Computed values

- monoclinic Au$_2$AmS$_4$O$_{16}$ (space group C2/m): r2SCAN volume 14 Å³/atom
- hexagonal ZrSiC$_2$ (space group P6$_3$mc): PBEsol volume 13 Å³/atom
- Y2AlInO6 (space group Cm), -3% biaxial strain in the (100) plane: r2SCAN volume 12 Å³/atom
- trigonal Hg$_3$Cd$_2$MgTe$_6$ (space group P3m1): r2SCAN+rVV10+SOC volume 34 Å³/atom
- CaSeO3 (space group P21/m): r2SCAN volume 14 Å³/atom
- hexagonal GeSe (space group P6$_3$/mmc), (10$\bar{1}$0) biaxial strain, ε = +2.4%: HSE06 volume 23 Å³/atom; vs measured: unstrained GeSe (Pnma): volume = 22.57 Å³/atom (diffraction)
- monoclinic Ba$_6$P$_2$N (space group P2$_1$/c): r2SCAN+rVV10 volume 35 Å³/atom
- AuCuO4Pb2 (space group P4/mmm): PBEsol volume 15 Å³/atom
- hexagonal NiGe (space group P6/mmm): r2SCAN volume 14 Å³/atom; vs measured: NiGe (Pnma): volume = 13.40 Å³/atom (diffraction)
- orthorhombic NiPrGe (space group Pnma): r2SCAN volume 19 Å³/atom
- orthorhombic Cu$_3$YBa$_2$O$_7$ (space group Pmmm): r2SCANh volume 13 Å³/atom; vs measured: volume = 13.33 Å³/atom (diffraction)
- monoclinic Bi$_3$Ca$_3$As$_2$PS$_3$ (space group Cm): HSE06 volume 25 Å³/atom
- Ti3C2Si (space group P63/mmc): PBEsol volume 12 Å³/atom; vs measured: volume = 11.96 Å³/atom (diffraction)
- zinc-blende MnN: OFR2 volume 10 Å³/atom
- In4NP3 (space group P3m1): r2SCAN+SOC volume 23 Å³/atom
- monoclinic Li$_3$C$_2$Br (space group Cm): r2SCAN volume 16 Å³/atom
- Rb4KBaMg8Ga8(NO)F48·2H2O (space group P1): r2SCAN volume 14 Å³/atom
- tetragonal ZnPd$_2$Ni$_4$W (space group P$\bar{4}$m2): MACE-MPA-0 (machine-learned potential) volume 13 Å³/atom
- triclinic HgCu$_2$SiS$_2$TeSe (space group P1): HSE06 volume 22 Å³/atom
- tetragonal ZnCu$_2$V (space group I4/mmm): r2SCAN volume 13 Å³/atom
- orthorhombic IrHf$_2$Si$_2$ (space group Immm): r2SCAN volume 16 Å³/atom
- cubic Co$_7$U$_4$B$_6$ (space group Im$\bar{3}$m): r2SCAN volume 13 Å³/atom
- orthorhombic Bi$_2$Sr$_4$Se (space group Pbam): r2SCAN volume 39 Å³/atom
- orthorhombic Cu$_3$CaO$_4$ (space group Cmmm): r2SCAN+U volume 12 Å³/atom
- B1 CaO: HSE06 volume 14 Å³/atom; vs measured: volume = 13.97 Å³/atom (293 K, diffraction)
- hexagonal InCuTi (space group P6$_3$/mmc): r2SCAN volume 17 Å³/atom
- hexagonal Ti$_4$C$_2$BiAs (space group P$\bar{6}$m2): r2SCAN volume 15 Å³/atom
- In7P2As4Sb (space group R3m): r2SCAN+D3(BJ) volume 28 Å³/atom
- orthorhombic ZnRhCoY$_2$ (space group Imm2): r2SCAN volume 19 Å³/atom
- orthorhombic CrSr$_2$O$_4$ (space group Pnma): r2SCAN+U volume 15 Å³/atom; vs measured: CrSr2O4 (Pna21): volume = 14.80 Å³/atom (diffraction)
- cubic CdNiNb (space group F$\bar{4}$3m): PBEsol volume 17 Å³/atom
- BN$_{0.031}$As$_{0.969}$ (space group F$\bar{4}$3m), substitutionally disordered alloy: r2SCAN volume 13 Å³/atom